Crystal  Space group  Case  Functional  Remark  Result  expt.
MnCo3Ni4Si4  P63/mmc  -  r²SCAN  -  calculated bandgap 0.00 eV  -
C₇H₅N (benzonitrile)  C2/c  -  r2SCAN+rVV10  -  m* of holes at 12° from the normal to (001) 2.0 mₑ; hole eff. mass (b direction) 2.0 mₑ; hole effective mass at 12 degrees from the crystallographic a direction 8.4 mₑ  -
C14H10N2OS  Pc  -  r2SCAN+rVV10  -  hole eff. mass (b direction) 0.85 mₑ; valence-band hole effective mass at an angle of 17° to the reciprocal axis a* 1.3 mₑ  -
alluaudite NaFe₃P₃O₁₂  -  -  r2SCAN+U shifted to the HSE06 gap  -  static index of refraction (electronic only) 2.08; ε∞ 4.33; n at 589 nm 1.70; birefringence Δn at long wavelengths 0.386; birefringence at a wavelength of 589 nm 0.400; photon energy hν at the 1 per micron onset of direct absorption 1.23 eV  -
Fe3Ir5B2  P4/mbm  (110) surface  r²SCAN  -  E_vac − EF 4.47 eV  -
K2ZrH6  Ama2  -  r²SCAN  -  E above hull 9 meV per atom; cohesive energy of the solid 2.80 eV atom⁻¹; volumetric mass density 2.46 g/cm³  -
HfTi3Bi2  C2/m  -  r²SCAN  -  electronic density of states at the Fermi level N(EF) 0.52 per eV per atom  -
aluminum lanthanum ruthenium germanide AlLaRu₂Ge₂  P4mm  -  rev-vdW-DF2  -  average DOS within approximately ±0.2 eV of the Fermi level 0.622 states/eV per atom  -
Sc-Mg-Zn compound Sc₂MgZn₃  P3̄m1  (101̄0) slab, outermost layer half a plane of MgZn, subsurface ScZn  r²SCAN  -  average surface stress (fxx + fyy)/2 (positive in tension) 1.1 N/m  -
Ca₃SeS₂  P3̄m1  holes  HSE06+SOC  -  (PF/τ)_max (300 K, abs(S) ≥ 100 μV/K) 4.0 ×10¹⁰ W/(m K² s)  -
strontium uranium chloride SrUCl₆  R3̄  -  r2SCAN+U  -  E above hull 23 meV per atom; volumetric mass density 3.52 g/cm³  -
cobalt copper silicide Co₂CuSi₂  P4/mbm  -  r²SCAN  -  3d-projected local density of states at the Fermi level per eV per cobalt atom 0.38; 3d-projected local density of states at the Fermi level per eV per copper atom 0.045; 3p-projected local density of states at the Fermi level per eV per silicon atom 0.11  -
NH4BH4  Pma2  -  r2SCAN+rVV10  -  average atomic basin volume of nitrogen from Bader analysis 14.7 Å^3; average atomic basin volume of hydrogen from Bader analysis 6.1 Å^3; average atomic basin volume of boron from Bader analysis 3.6 Å^3  -
Ga₂Si₂O₇  Fd3̄m  at the lattice parameters of In₂Si₂O₇  HSE  -  mean nearest-neighbour (NN) spacing 1.871 Å; average Ga-site bond length (2 nearest neighbors) 2.038 Å  -
MnVO4  Imma  start: r²SCAN  G0W0 from r2SCAN  -  QP gap Eg from r2SCAN-based G0W0 2.04 eV; smallest direct QP gap between same-spin bands from single-shot GW on r2SCAN 2.13 eV; exchange splitting of the conduction band minimum from G0W0 on top of r2SCAN 0.00 eV; quasiparticle spin splitting of the VB edge in r²SCAN-based G_0W_0 0.00 eV  -
ZrTi2PdO  I4/mcm  -  r²SCAN  -  closest Ti–O contact distance 2.06 Å; closest Zr–O contact distance 2.31 Å; closest Ti–Pd contact distance 2.74 Å  -
Tl₅SbSe₄Cl₂  Amm2  121Sb Mössbauer spectroscopy  r2SCAN+rVV10  -  antimony isomer shift referenced to InSb 1.49 mm/s; Mössbauer quadrupole coupling of antimony 0.64 mm/s; principal EFG component Vzz at the Sb site -1.47 ×10²¹ V/m²; EFG asymmetry parameter η at the Sb site 0.08  -
MnCr2GeSe6  R3  neutral Cr vacancy (site 1 of 2), 30-atom cell, from the pure elements  HSE  doubtful: it includes the strain energy of another functional's geometry  defect formation enthalpy ΔHf 3.49 eV  -
manganese vanadium oxide MnV₃O₈  Cm  evaluated at temperature T = 600 K  r2SCAN+U  -  phonon thermal conductivity (κph) 2.6 W/(m K); phonon thermal conductivity of the isotopically pure crystal 2.6 W/(m K); κL at 100 nm grain size 2.2 W/(m K); phonon thermal diffusivity Dph 0.79 mm²/s; constant-volume volumetric heat capacity ρc_v 3.30 MJ/(m³ K); anharmonic phonon linewidth as a percentage of phonon frequency (weighted by heat capacity) 7.4  -
CsNiF₃ (cesium nickel fluoride)  R3̄m  -  r2SCAN+U  -  specific heat at constant volume at 298 K 0.448 kJ/(kg K)  -
lithium bismuth zinc oxide Li₃BiZn₂O₆  C2/m  -  r2SCAN+SOC  -  spin splitting of the valence band 0.00 meV; valence-band spin-splitting coefficient α 0.00 eV Å; conduction band spin-splitting energy 0.00 meV; conduction band spin splitting parameter αc 0.00 eV Å  -
Mo-Pt compound MoPt₃  R3̄m  -  RPA@r2SCAN  -  formation energy per atom -0.16 eV atom⁻¹  -
Mn-Pd-Au compound Mn₂Pd₅Au₅  C2/m  -  r²SCAN  -  total magnetic moment per atom 0.78 μB per atom  -
PdZn2In  P63/mmc  -  r²SCAN  metallic, and in good metals electrons carry most of the heat  K/μ 4.46; speed of longitudinal sound waves 3.95 km/s; transverse elastic wave velocity vt 1.64 km/s; average acoustic velocity 1.86 km/s; θD 214 K; minimum lattice thermal conductivity 0.60 W/(m K)  -
Yb₄Ge₃Si  Pmm2  -  r²SCAN  -  Drude plasma energy ħΩ_p 2.71 eV; root mean square (RMS) electron velocity on the Fermi surface 2.65 ×10⁵ m/s; ρ0 × λ 19.1 ×10⁻¹⁶ Ω m²; minimum plasma energy ħω_p 2.30 eV; largest principal plasma frequency 3.32 eV; best-axis ρλ 13.3 ×10⁻¹⁶ Ω m²  -
potassium silver plutonium bromide KAgPuBr₆  P3̄1c  -  r2SCAN+U  -  E above hull 21 meV per atom; volumetric mass density 4.42 g/cm³  -
Ti-Nb-Cr-Ir compound TiNbCrIr  F4̄3m  -  r²SCAN  -  calculated bandgap 0.00 eV  -
TiZn2Si  P4/mmm  -2% biaxial strain in the (001) plane  rSCAN  -  V/N 13.7 Å^3/atom  -
silver aluminum indium selenide Ag₄Al₃InSe₈  C2  -  HSE  -  volumetric mass density 5.109 g/cm³; mean nearest-neighbour (NN) spacing 2.475 Å; cell length a 8.553 Å; unit-cell edge length b 11.19 Å; lattice parameter c 8.556 Å; ∠(a, c) of the conventional cell 90.00 deg  -
Y-Au-In compound YAu₂In  I4/mmm  -  PET-MAD-S 1.6 (machine-learned potential)  -  V/N 21.1 Å^3/atom  YAu2In (Fm-3m): volume 20.58 Å³/atom (diffraction)
manganese zirconium niobium oxide Mn₂ZrNbO₈  Cmmm  -  r2SCAN+U  -  interband imaginary permittivity ε″ at 0.5 eV 0.00; interband imaginary permittivity ε″ at 0.75 eV 0.00; interband imaginary permittivity ε″ at 1 eV 0.07; interband imaginary permittivity ε″ at 1.25 eV 0.12; interband imaginary permittivity ε″ at 1.5 eV 0.07; interband imaginary permittivity ε″ at 2 eV 0.61  -
zinc-blende gallium arsenide  -  point defect Ruᵢ  r2SCAN with HSE06 band edges  -  trap level Et − Ev (+2/+1) 0.24 eV; trap depth Ec − Et (+2/+1) 1.11 eV  -